The element In has a first ionization potential of 5.79 eV. For Sn, the first ionization potential is 7.34 eV. Tables give the first ionization potential of Sb as 8.61 eV. Tables give the first ionization potential of Te as 9.01 eV.